Computed values

| crystal | symmetry | case | experiment | method | result |
|---|---|---|---|---|---|
| triclinic CsAuBr₂Cl₆ | P1 | - | - | r²SCAN+rVV10 | E_form -0.74 eV per atom |
| rhombohedral AcZnGeI | R-3m | - | - | r²SCAN+rVV10 | calculated minimum direct band gap with spin-orbit coupling 0.57 eV |
| monoclinic C₇H₆O₄S | P2₁/c | - | - | r²SCAN+rVV10 | effective electron mass in the b direction 3.6 m_0; effective mass of electrons at an angle of 10° to [101] 5.1 m_0; conduction-band effective mass at 24° from the c axis 10 m_0 |
| orthorhombic Cu₂AuZn₈ | Imm2 | - | - | r2SCAN meta-GGA | single-crystal elastic constant C11 172 GPa; single-crystal elastic constant C12 69.6 GPa; single-crystal elastic constant C13 85.2 GPa; single-crystal elastic constant C22 161 GPa; single-crystal elastic constant C23 95.3 GPa; single-crystal elastic constant C33 149 GPa |
| rhombohedral BiCrF₆ | R-3 | - | - | r²SCAN+U | cell volume per atom 14.6 Å^3/atom |
| trigonal AlSiCN | P3m1 | -1.6% uniaxial strain along [11-20] | - | AM05 | cell volume per atom 10.3 Å^3/atom |
| rhombohedral Ra₂AsBr | R-3m | - | - | r²SCAN+rVV10 | Ra–As nearest-neighbor distance 3.34 Å; Ra–Br nearest-neighbor distance 3.61 Å |
| ζ′-Au₅Sn | - | +3% biaxial strain in the (0001) plane | unstrained Au5Sn (R32): volume 17.88 Å³/atom (diffraction) | r2SCAN meta-GGA | cell volume per atom 18.8 Å^3/atom |
| tetragonal manganese gallium sulfide | I-4 | - | band gap 3.47 eV (single crystal, in the basal plane, spectroscopic ellipsometry) | HSE06 hybrid DFT | calculated E_g^dir 3.58 eV |
| Cr2Ir | Fd-3m | - | - | r2SCAN meta-GGA | plasma frequency 4.45 eV; RMS Fermi velocity 3.86 ×10⁵ m/s; ρλ 10.5 ×10⁻¹⁶ Ω m² |
| rhombohedral PrMn₇O₁₂ | - | - | - | r²SCAN+U | average QTAIM atomic volume of Pr 15.4 Å^3; average QTAIM atomic volume of Mn 8.2 Å^3; average QTAIM atomic volume of O 11.4 Å^3 |
| monoclinic AgTa(PO₄)₂ | C2/m | - | - | r2SCAN meta-GGA | Fröhlich polaron constant α of conduction electrons 4.30; polaron binding energy for electrons 293 meV; average longitudinal optical (LO) phonon energy 67 meV |
| tetragonal LaCu₄Sb₃ | P4/mmm | - | - | r2SCAN meta-GGA | cell volume per atom 20.6 Å^3/atom |
| MgCdSn4O6 | Pm | - | - | TM | calculated band gap 0.16 eV |
| monoclinic C₂H₁₂GaN₂O₁₁P₃ | Cc | - | - | r²SCAN+rVV10 | effective electron mass in the b direction 0.78 m_0; effective mass of electrons at an angle of 10° to [101] 0.80 m_0; effective mass of electrons at an angle of 15° to [10−1] 0.91 m_0 |
| orthorhombic Pd₃Pt₂Zn | Cmmm | - | - | r2SCAN meta-GGA | D(E_F) 0.87 per eV per atom |